With an estimate of Eu²⁺'s light (r²SCAN+U ΔSCF and a learned potential's force constants, scaled to measurement), we obtain for K2NaAlP2 (space group Ibam) a Eu²⁺ 5d-4f PL energy (est.) of 1.50 eV.
With PBE+D3(BJ), we obtain for a 2D sheet of NbZrHfS₆ (space group Cm, No. 8) (layer count 2) a cleavage energy of 0.49 J/m^2.
With DFT-r2SCAN, we obtain for Cu₇Ca₄P₅ (space group R3m, No. 160) an average volume per atom of 16.8 Å³/atom.
With DFT-r2SCAN, we obtain for NbCo2Rh5 (space group P4/mmm) a maximum local magnetic moment of 2.33 μ_B, a net magnetization of 0.00 T, a spin polarization ratio at the Fermi energy (absolute value) of 0.0 % and an energy advantage of parallel spin alignment over the best alternative arrangement of -32 meV per magnetic atom.